| compound | symmetry | system | experiment | method | remark | result |
|---|---|---|---|---|---|---|
| B2 NiAl | Pm-3m | - | shear modulus 70 GPa (single crystal, aggregate average of measured single-crystal constants), Young's modulus 206 GPa (B2), Poisson's ratio 0.31 (single crystal, aggregate average of measured single-crystal constants), C11 211.5 GPa (B2), C12 143.2 GPa (B2) | LDA | - | polycrystalline shear modulus G 84.6 GPa; Young's modulus of a randomly oriented polycrystal 220 GPa; aggregate Poisson's ratio 0.304; stiffness matrix element C11 244 GPa; stiffness matrix element C12 159 GPa; stiffness matrix element C13 159 GPa |
| Pd2CuAg | R3m | - | - | r2SCAN | - | nearest-neighbour bond length d(Pd–Cu) 2.60 angstrom; minimum Ag–Ag interatomic distance 2.77 angstrom |
| Y2RuAl4Ge2 | I4/mmm, #139 | - | - | r2SCAN | - | plasma frequency 3.35 eV; root-mean-square Fermi velocity 4.76 ×10⁵ m/s; product of electrical resistivity ρ and carrier mean free path λ 21.6 ×10⁻¹⁶ Ω m²; lowest plasma frequency ω_p 2.75 eV; largest principal plasma frequency 3.61 eV; product of resistivity and electron mean free path along the most favourable axis 18.7 ×10⁻¹⁶ Ω m² |
| orthorhombic Gd3NbO7(010) covered by hexagonal Tm(10-10) | - | - | - | r²SCAN+rVV10 | - | minimum distance across the interface d_min 2.07 angstrom; interface dipole potential step ΔV 0.37 eV |
| Ir3Pd3Ge2Si | Amm2 | - | - | PBEsol | - | lowest Γ-point phonon frequency excluding acoustic modes (imaginary reported as negative) 38.60 cm^-1 |
| Cs2ZrTe3O12 | R-3m, #166 | - | - | r2SCAN | - | electron effective mass in the ab plane 0.52 mₑ; effective electron mass in the c direction 0.47 mₑ |
| MgZrPd2Bi2 | I-42d, #122 | 600 K | - | r2SCAN | metallic, and in good metals electrons carry most of the heat; the lattice part leaves out scattering by electrons, so may be too high | phonon thermal conductivity in the a direction inside one 100 nm grain 1.6 W/m·K; κ_L along b in a single 100 nm grain 1.6 W/m·K; κ_L along c in a single 100 nm grain 1.6 W/m·K |
| Fe2Al4Si5O18 | Cccm, #66 | - | density 2.77 g/cm³ (sekaninaite, orthorhombic) | r²SCAN+U | - | convex hull distance ΔE_hull 6 meV per atom; ρ_calc 2.72 g/cm^3 |
| 1T-TiS2 | P-3m1 | - | - | r²SCAN+rVV10 | - | averaged Ti self-IFC 141 N/m; averaged S self-IFC 134 N/m |
| BaSr3Zn8 | P3m1, #156 | - | - | r2SCAN | - | imaginary dielectric function ε_2 (interband only) at 0.5 eV 63; imaginary dielectric function ε_2 (interband only) at 0.75 eV 46; imaginary dielectric function ε_2 (interband only) at 1 eV 42; imaginary dielectric function ε_2 (interband only) at 1.25 eV 36; imaginary dielectric function ε_2 (interband only) at 1.5 eV 24; imaginary dielectric function ε_2 (interband only) at 2 eV 21 |
| GdPd2Ag | P4/mmm, #123 | (211) surface plane | - | r2SCAN | - | surface energy σ 1.25 J m⁻² |
| Ca2CrVO6 | P2_1/c, #14 | - | - | r²SCAN+U | - | largest local moment 2.28 Bohr magnetons; magnetisation μ_0M 0.00 T; energy of the lowest non-ferromagnetic order relative to the ferromagnetic state -34.4 meV per magnetic atom |
| Y5Ta2O12 | C2/m, #12 | - | - | r2SCAN | - | Y 4d electron count per atom (filled states) 1.1; Y 4d-band center vs. E_F (occupied states) -5.49 eV; Ta 5d electron count per atom (filled states) 2.5; Ta 5d-band center vs. E_F (occupied states) -6.57 eV; O 2p electron count per atom (filled states) 4.9; O 2p-band center vs. E_F (occupied states) -5.27 eV |
| WMo2ReSe8 | Pm | sheet, 2 layers | - | r²SCAN+D3(BJ)-ATM | - | DOS within ~0.2 eV of E_F 0.416 states/eV per atom |
| LiH4IO6·H2O | P-1, #2 | - | - | r²SCAN+rVV10 | - | slope of E_g versus pressure 10.0 meV/GPa; calculated V(dE_g/dV) -0.34 eV; calculated direct band gap deformation potential ∂E_g,dir/∂ln V -0.34 eV; bulk modulus under hydrostatic loading 33.8 GPa |
| orthorhombic diarsenic pentoxide | - | C incorporated on the O sublattice (CO), Wyckoff 4a, (x, y, z) = (0.21, 0.22, 0.25), μ_i fixed by the compound's decomposition products | - | r²SCAN with HSE06 band edges | further charges may be stable | energy of defect formation with the Fermi level at the gap centre 4.71 eV |
| Tl4S3 | P2_1/c, #14 | - | density 7.8 g/cm³ (monoclinic) | r²SCAN+rVV10 | - | shear modulus 10.2 GPa; Young's modulus 27.4 GPa; Poisson's coefficient ν 0.34; ρ_calc 7.82 g/cm^3; bulk modulus under hydrostatic loading 27.2 GPa; elastic anisotropy (universal index) 1.1 |
| Cs2LiInCl6 | R-3m, #166 | - | - | r²SCAN + SOC | - | SOC-induced valence-band spin splitting 0.00 meV; linear-in-k valence-band spin-splitting parameter 0.00 eV Å; spin splitting of the conduction band 0.00 meV; spin-splitting parameter α of the conduction band 0.00 eV Å |
| NiC2N2S2 | C2/m, #12 | - | ordered moment 1.75 μB (for Ni, at 1.5 K, by neutron diffraction, on a powder) | vdW-DF | - | largest local spin magnetic moment μ_spin 1.337 Bohr magnetons |
| α-aluminium oxide | R-3c, #167 | Mg–N complex (MgAl–NO) | - | r2SCAN | Mg_Al–N_O(+4) can rearrange into a lower defect; Mg_Al–N_O(+4) may not be converged | trap level E_t − E_v (3+/4+) -0.67 eV |
| Ga(010) coating on Y2O3(110) | - | - | - | r²SCAN+rVV10 | this method failed a lab check: a work of adhesion's change between two substrates | work of separation 1.00 J m⁻²; adhesion work (no more than twice the surface energy of the metal) 1.00 J m⁻²; Young's contact angle 104 degrees |
| La2AgIn3 | Cm, #8 | - | - | r2SCAN | - | plasma frequency 2.50 eV; root-mean-square Fermi velocity 3.17 ×10⁵ m/s; product of electrical resistivity ρ and carrier mean free path λ 29.6 ×10⁻¹⁶ Ω m²; lowest plasma frequency ω_p 2.21 eV; largest principal plasma frequency 2.75 eV; product of resistivity and electron mean free path along the most favourable axis 25.5 ×10⁻¹⁶ Ω m² |
| Y2AsSe | I4_1/amd, #141 | - | - | r2SCAN | - | shear modulus 53.8 GPa; Young's modulus 132 GPa; Poisson's coefficient ν 0.23; ρ_calc 5.67 g/cm^3; bulk modulus under hydrostatic loading 82.3 GPa; elastic anisotropy (universal index) 0.84 |
| Cu4MnSe4 | I-42m, #121 | under 8 GPa pressure | - | HSE06 | - | DOS within ~0.2 eV of E_F 0.318 states/eV per atom; degree of spin polarisation around E_F 50.17 %; largest local spin magnetic moment μ_spin 4.076 Bohr magnetons |